Simulation summary

compound; space group; system; expt.; theory; remark; result
Y2Fe17C3; R-3m; -; -; r2SCAN; metallic, and in good metals electrons carry most of the heat; "electronic thermal conductivity by Wiedemann Franz at 300 K (PBEsol) 7.8 W/(m K); bulk over shear modulus 1.88; longitudinal sound speed 6.11 km/s; transverse sound speed 3.41 km/s; mean sound speed 3.80 km/s; Debye temperature 487 K; minimum lattice thermal conductivity 1.3 W/(m K)"
TaNb2AlB8; P6/mmm; -; -; r2SCAN; metallic, and in good metals electrons carry most of the heat; "electronic thermal conductivity by Wiedemann Franz at 300 K 49 W/(m K); bulk over shear modulus 1.52; longitudinal sound speed 8.14 km/s; transverse sound speed 4.82 km/s; mean sound speed 5.34 km/s; Debye temperature 762 K; minimum lattice thermal conductivity 2.3 W/(m K)"
MgPd2Zn; P4/mmm; -; -; r2SCAN; metallic, and in good metals electrons carry most of the heat; "electronic thermal conductivity by Wiedemann Franz at 300 K 180 W/(m K); bulk over shear modulus 2.40; longitudinal sound speed 4.82 km/s; transverse sound speed 2.49 km/s; mean sound speed 2.79 km/s; Debye temperature 338 K; minimum lattice thermal conductivity 0.91 W/(m K)"
Ti6ZnSb2; P-62m; -; -; r2SCAN; metallic, and in good metals electrons carry most of the heat; "electronic thermal conductivity by Wiedemann Franz at 300 K 14 W/(m K); bulk over shear modulus 1.90; longitudinal sound speed 5.82 km/s; transverse sound speed 3.23 km/s; mean sound speed 3.60 km/s; Debye temperature 409 K; minimum lattice thermal conductivity 1.0 W/(m K)"
ZrTe3; P21/m; -; -; r2SCAN+rVV10; metallic, and in good metals electrons carry most of the heat; "electronic thermal conductivity by Wiedemann Franz at 300 K (PBEsol + spin-orbit coupling) 18 W/(m K); bulk over shear modulus 1.76; longitudinal sound speed 2.94 km/s; transverse sound speed 1.67 km/s; mean sound speed 1.86 km/s; Debye temperature 179 K; minimum lattice thermal conductivity 0.37 W/(m K)"
PdAl3; P21/m; -; -; r2SCAN; metallic, and in good metals electrons carry most of the heat; "electronic thermal conductivity by Wiedemann Franz at 300 K 62 W/(m K); bulk over shear modulus 2.78; longitudinal sound speed 5.79 km/s; transverse sound speed 2.85 km/s; mean sound speed 3.20 km/s; Debye temperature 382 K; minimum lattice thermal conductivity 1.0 W/(m K)"
HfZrC2; R-3m; -; -; r2SCAN; metallic, and in good metals electrons carry most of the heat; "electronic thermal conductivity by Wiedemann Franz at 300 K 47 W/(m K); bulk over shear modulus 1.30; longitudinal sound speed 7.10 km/s; transverse sound speed 4.37 km/s; mean sound speed 4.83 km/s; Debye temperature 615 K; minimum lattice thermal conductivity 1.6 W/(m K)"
Sc2CoRu; P4/mmm; -; -; r2SCAN; metallic, and in good metals electrons carry most of the heat; "electronic thermal conductivity by Wiedemann Franz at 300 K 160 W/(m K); bulk over shear modulus 1.95; longitudinal sound speed 5.55 km/s; transverse sound speed 3.06 km/s; mean sound speed 3.41 km/s; Debye temperature 403 K; minimum lattice thermal conductivity 1.0 W/(m K)"
PdCu8; I4/mmm; -; -; r2SCAN; metallic, and in good metals electrons carry most of the heat; "electronic thermal conductivity by Wiedemann Franz at 300 K 300 W/(m K); bulk over shear modulus 2.85; longitudinal sound speed 5.06 km/s; transverse sound speed 2.47 km/s; mean sound speed 2.78 km/s; Debye temperature 363 K; minimum lattice thermal conductivity 1.1 W/(m K)"
CsCl-type YRh; -; -; -; r2SCAN; metallic, and in good metals electrons carry most of the heat; "electronic thermal conductivity by Wiedemann Franz at 300 K 120 W/(m K); bulk over shear modulus 3.23; longitudinal sound speed 4.55 km/s; transverse sound speed 2.13 km/s; mean sound speed 2.40 km/s; Debye temperature 263 K; minimum lattice thermal conductivity 0.67 W/(m K)"
Hf3Ge2; P4/mbm; at 300 K; -; r2SCAN; "metallic, and in good metals electrons carry most of the heat; the lattice part leaves out scattering by electrons, so may be too high"; "electronic thermal conductivity by Wiedemann Franz at 300 K 16 W/(m K); lattice thermal conductivity (a) 12 W/(m K); lattice thermal conductivity (b) 12 W/(m K); lattice thermal conductivity (c) 12 W/(m K)"
CuTe2; Pa-3; -; Debye temperature = 210 K (calorimetric, low-temperature specific heat); r2SCAN; metallic, and in good metals electrons carry most of the heat; "electronic thermal conductivity by Wiedemann Franz at 300 K 10 W/(m K); bulk over shear modulus 2.45; longitudinal sound speed 3.42 km/s; transverse sound speed 1.76 km/s; mean sound speed 1.97 km/s; Debye temperature 202 K; minimum lattice thermal conductivity 0.46 W/(m K)"
Sc3RuCu2; P4/mmm; -; -; r2SCAN; metallic, and in good metals electrons carry most of the heat; "electronic thermal conductivity by Wiedemann Franz at 300 K 50 W/(m K); bulk over shear modulus 2.17; longitudinal sound speed 5.43 km/s; transverse sound speed 2.91 km/s; mean sound speed 3.24 km/s; Debye temperature 377 K; minimum lattice thermal conductivity 0.95 W/(m K)"
TiTe2; R-3m; -; -; r2SCAN+rVV10; metallic, and in good metals electrons carry most of the heat; "electronic thermal conductivity by Wiedemann Franz at 300 K (r2SCAN) 8.1 W/(m K); bulk over shear modulus 1.91; longitudinal sound speed 2.83 km/s; transverse sound speed 1.57 km/s; mean sound speed 1.75 km/s; Debye temperature 171 K; minimum lattice thermal conductivity 0.36 W/(m K)"
Sc3Ir2In; P4/mmm; -; -; r2SCAN; metallic, and in good metals electrons carry most of the heat; "electronic thermal conductivity by Wiedemann Franz at 300 K 39 W/(m K); bulk over shear modulus 1.77; longitudinal sound speed 4.59 km/s; transverse sound speed 2.60 km/s; mean sound speed 2.90 km/s; Debye temperature 325 K; minimum lattice thermal conductivity 0.77 W/(m K)"
Y3CuGa2Al3; P-62m; -; -; r2SCAN; metallic, and in good metals electrons carry most of the heat; "electronic thermal conductivity by Wiedemann Franz at 300 K 17 W/(m K); bulk over shear modulus 1.45; longitudinal sound speed 5.66 km/s; transverse sound speed 3.39 km/s; mean sound speed 3.75 km/s; Debye temperature 413 K; minimum lattice thermal conductivity 0.95 W/(m K)"
Cu6Zn; R-3; -; -; r2SCAN; metallic, and in good metals electrons carry most of the heat; "electronic thermal conductivity by Wiedemann Franz at 300 K 320 W/(m K); bulk over shear modulus 2.87; longitudinal sound speed 5.01 km/s; transverse sound speed 2.45 km/s; mean sound speed 2.75 km/s; Debye temperature 360 K; minimum lattice thermal conductivity 1.1 W/(m K)"
Sc4RuPd3; P4/mmm; -; -; r2SCAN; metallic, and in good metals electrons carry most of the heat; "electronic thermal conductivity by Wiedemann Franz at 300 K 74 W/(m K); bulk over shear modulus 2.62; longitudinal sound speed 5.20 km/s; transverse sound speed 2.61 km/s; mean sound speed 2.93 km/s; Debye temperature 337 K; minimum lattice thermal conductivity 0.86 W/(m K)"
L10 FePt; -; -; FePt (L1_0, P4/mmm): Debye temperature = 340 K (correlated Debye model); r2SCAN; metallic, and in good metals electrons carry most of the heat; "electronic thermal conductivity by Wiedemann Franz at 300 K (PBEsol) 190 W/(m K); bulk over shear modulus 2.46; longitudinal sound speed 4.74 km/s; transverse sound speed 2.43 km/s; mean sound speed 2.72 km/s; Debye temperature 337 K; minimum lattice thermal conductivity 0.92 W/(m K)"
Rh7Ga; Fm-3m; -; -; r2SCAN; metallic, and in good metals electrons carry most of the heat; "electronic thermal conductivity by Wiedemann Franz at 300 K 91 W/(m K); bulk over shear modulus 1.97; longitudinal sound speed 6.07 km/s; transverse sound speed 3.34 km/s; mean sound speed 3.72 km/s; Debye temperature 463 K; minimum lattice thermal conductivity 1.2 W/(m K)"
Li2PdH2; I4/mmm; -; -; r2SCAN; metallic, and in good metals electrons carry most of the heat; "electronic thermal conductivity by Wiedemann Franz at 300 K 68 W/(m K); bulk over shear modulus 1.45; longitudinal sound speed 4.70 km/s; transverse sound speed 2.81 km/s; mean sound speed 3.11 km/s; Debye temperature 433 K; minimum lattice thermal conductivity 1.3 W/(m K)"
SrZnIn2Sn; I4mm; -; -; r2SCAN; metallic, and in good metals electrons carry most of the heat; "electronic thermal conductivity by Wiedemann Franz at 300 K 21 W/(m K); bulk over shear modulus 2.38; longitudinal sound speed 3.39 km/s; transverse sound speed 1.76 km/s; mean sound speed 1.97 km/s; Debye temperature 196 K; minimum lattice thermal conductivity 0.43 W/(m K)"
TiRuIrPt; Pmmm; -; -; r2SCAN; metallic, and in good metals electrons carry most of the heat; "electronic thermal conductivity by Wiedemann Franz at 300 K 45 W/(m K); bulk over shear modulus 1.72; longitudinal sound speed 5.73 km/s; transverse sound speed 3.28 km/s; mean sound speed 3.64 km/s; Debye temperature 446 K; minimum lattice thermal conductivity 1.2 W/(m K)"
YPd5As; P4/mmm; -; -; r2SCAN; metallic, and in good metals electrons carry most of the heat; "electronic thermal conductivity by Wiedemann Franz at 300 K 35 W/(m K); bulk over shear modulus 2.95; longitudinal sound speed 4.64 km/s; transverse sound speed 2.24 km/s; mean sound speed 2.52 km/s; Debye temperature 292 K; minimum lattice thermal conductivity 0.77 W/(m K)"
Y2HfN3; P-3m1; -; -; r2SCAN; metallic, and in good metals electrons carry most of the heat; "electronic thermal conductivity by Wiedemann Franz at 300 K 47 W/(m K); bulk over shear modulus 1.36; longitudinal sound speed 7.02 km/s; transverse sound speed 4.28 km/s; mean sound speed 4.73 km/s; Debye temperature 592 K; minimum lattice thermal conductivity 1.5 W/(m K)"
SrPd2In; R-3m; -; -; r2SCAN; metallic, and in good metals electrons carry most of the heat; "electronic thermal conductivity by Wiedemann Franz at 300 K 75 W/(m K); bulk over shear modulus 2.14; longitudinal sound speed 3.49 km/s; transverse sound speed 1.87 km/s; mean sound speed 2.09 km/s; Debye temperature 216 K; minimum lattice thermal conductivity 0.48 W/(m K)"
Sr4Bi3; I-43d; -; -; r2SCAN+rVV10; metallic, and in good metals electrons carry most of the heat; "electronic thermal conductivity by Wiedemann Franz at 300 K (r2SCAN) 4.2 W/(m K); bulk over shear modulus 2.01; longitudinal sound speed 2.96 km/s; transverse sound speed 1.62 km/s; mean sound speed 1.80 km/s; Debye temperature 161 K; minimum lattice thermal conductivity 0.31 W/(m K)"